rhombohedral cesium strontium fluoride (CsSrF3) (R-3c), neutral fluorine vacancy (V_F), supercell of 30 atoms by hybrid DFT (HSE06) (remark: doubtful: a hybrid seldom loses a moment, so this one has probably kept a false state from its start) -> calculated widest gap near the Fermi level 6.722 eV, calculated gap between filled and empty levels 0.000 eV, net spin moment of the cell 0.000 μB, largest spin moment on one atom 0.000 μB
monoclinic SnSi5N8 (Pm) by hybrid DFT (HSE06) -> calculated widest gap near the Fermi level 4.549 eV, calculated gap between filled and empty levels 4.549 eV
trigonal cadmium mercury zinc sulfide Cd3Hg2Zn3S8 (P3m1), neutral sulfur vacancy (V_S) (site 3 of 8), supercell of 48 atoms by BEEF-vdW -> calculated widest gap near the Fermi level 0.857 eV, calculated gap between filled and empty levels 0.857 eV
orthorhombic magnesium scandium aluminum oxide MgScAlO4 (Imma), neutral interstitial fluorine (F_i), supercell of 28 atoms by hybrid DFT (HSE06) -> calculated widest gap near the Fermi level 3.339 eV, calculated gap between filled and empty levels 3.339 eV, net spin moment of the cell 1 μB, largest spin moment on one atom 0.460 μB
monoclinic magnesium mercury zinc selenide MgHgZn2Se4 (Cm), gallium substitutional on mercury (Ga_Hg), 1 in every 4 substituted by DFT (r2SCAN) -> calculated widest gap near the Fermi level 1.033 eV, calculated gap between filled and empty levels 0.000 eV
hexagonal β-CuCNS, boron atom occupying a copper lattice site, 1 of 8 replaced by DFT (r2SCAN) -> calculated widest gap near the Fermi level 0.502 eV, calculated gap between filled and empty levels 0.000 eV; vs measured: undoped CuCNS (P63mc): band gap = 3.6 eV
monoclinic lithium iron aluminum oxide LiFeAl2O6 (C2/m) by DFT (r2SCAN) (remark: not the ground state) -> calculated widest gap near the Fermi level 1.040 eV, calculated gap between filled and empty levels 1.040 eV
In2S3 (R-3c), Ru substituting for In, 1 in 12 by hybrid DFT (HSE06) -> calculated widest gap near the Fermi level 0.689 eV, calculated gap between filled and empty levels 0.689 eV, net spin moment of the cell 1 μB, largest spin moment on one atom 0.821 μB; vs measured: undoped In2S3 (β, I41/amd): band gap = 2.1 eV (indirect)